Simulation summary

formula	symmetry	case	theory	remark	V/N [Å³ per atom]	experiment
Al$_{3}$GaIn$_{2}$P$_{6}$	P$\bar{4}$m2	-	DFT-PBEsol	-	21.9	-
InYGe$_{2}$O$_{7}$	C2	+2% biaxial strain parallel to (001)	r2SCAN+rVV10+SOC	-	13.5	-
KTiO2	P41212	-	r2SCAN+rVV10	-	15.9	-
WSnCoO$_{6}$	P$\bar{1}$	-	r2SCAN+U+rVV10	-	11.3	-
thallium hexafluorophosphate	R$\bar{3}$	-	DFT (LDA)	-	13.1	TlPF6 (Pa-3): volume = 15.64 Å³/atom (diffraction)
silver gallium sulfide	P3m1	-	hybrid DFT (HSE06)	-	19.0	AgGaS2 (I-42d): volume = 21.15 Å³/atom (diffraction)
HgMg$_{6}$S$_{6}$Se	R3m	-	DFT-PBEsol	-	23.4	-
C$_{6}$H$_{4}$BrNO$_{2}$	P1	at a pressure of 2 GPa	rVV10	-	10.4	-
C7H4BrNO	P21	-	HSE06+D3	-	12.0	volume = 11.71 Å³/atom (100 K, diffraction)
Mg$_{2}$SiTe$_{4}$	I$\bar{4}$2m	-	revTPSS	-	34.4	-
Zn$_{13}$Au$_{3}$	Amm2	-	DFT (r2SCAN)	-	14.8	-
AgSrGe$_{3}$	I4mm	-	DFT (r2SCAN)	-	22.0	-
CoMo$_{3}$	Cmmm	-	AM05	-	14.0	-
Heusler InMnNi$_{2}$	-	-	AM05	-	13.2	volume = 13.96 Å³/atom (diffraction)
Al$_{4}$Na$_{11}$KF$_{24}$	R3	-	HSEsol	-	12.0	-
YPdSi2	Pnma	-	DFT (r2SCAN)	-	17.7	-
C15 Co$_{2}$Nb	-	+1.5% strain applied along the [001] axis	DFT (r2SCAN)	-	12.4	unstrained Co2Nb (Fd-3m): volume = 12.95 Å³/atom (diffraction)
Mo$_{2}$Ni$_{6}$Sb$_{2}$O$_{17}$	R32	-	r2SCANh	-	11.8	-
ZrCuBa$_{2}$N$_{3}$	P4/nmm	-	r2SCAN+rVV10	-	19.0	-
Al2S2Se	C2/m	-	HSE06+D3(BJ)	-	20.0	-
Nb$_{4}$Ta$_{2}$C$_{3}$	P3m1	-	DFT-PBEsol	-	13.8	-
Ir$_{2}$Nb	I4/mmm	-	hybrid DFT (HSE06)	doubtful: it relaxed to a cell whose proportions differ from the given one's by over 8%	15.7	-
BaSrGa2Se5	Pca21	-	DFT (r2SCAN)	-	28.2	-
CI3F3Si	C2/m	-	SevenNet-l3i5+D3(BJ) (machine-learned potential)	doubtful: it relaxed to a cell whose proportions differ from the given one's by over 8%	27.9	-
Sn$_{2}$Ti	Fddd	-	PET-OMAD-S (machine-learned potential)	-	20.4	-
TiCsS$_{2}$	Immm	-	DFT (r2SCAN)	-	32.8	-
SnSi$_{4}$C	Imm2	-	HISS	-	18.2	-
L12 Cu$_{3}$Pt	-	-	DFT-PBEsol	-	12.4	-
TiHfSr$_{3}$O$_{7}$	I4mm	-	DFT (r2SCAN)	-	13.8	-
AlRhLi$_{2}$	F$\bar{4}$3m	-	DFT-PBEsol	-	13.3	volume = 13.57 Å³/atom (diffraction)
BiCs$_{6}$SbTe$_{6}$	R3m	-	DFT (LDA)	-	42.7	-
RuMo$_{2}$W$_{3}$	P4/mmm	-	DFT-PBEsol	-	15.2	-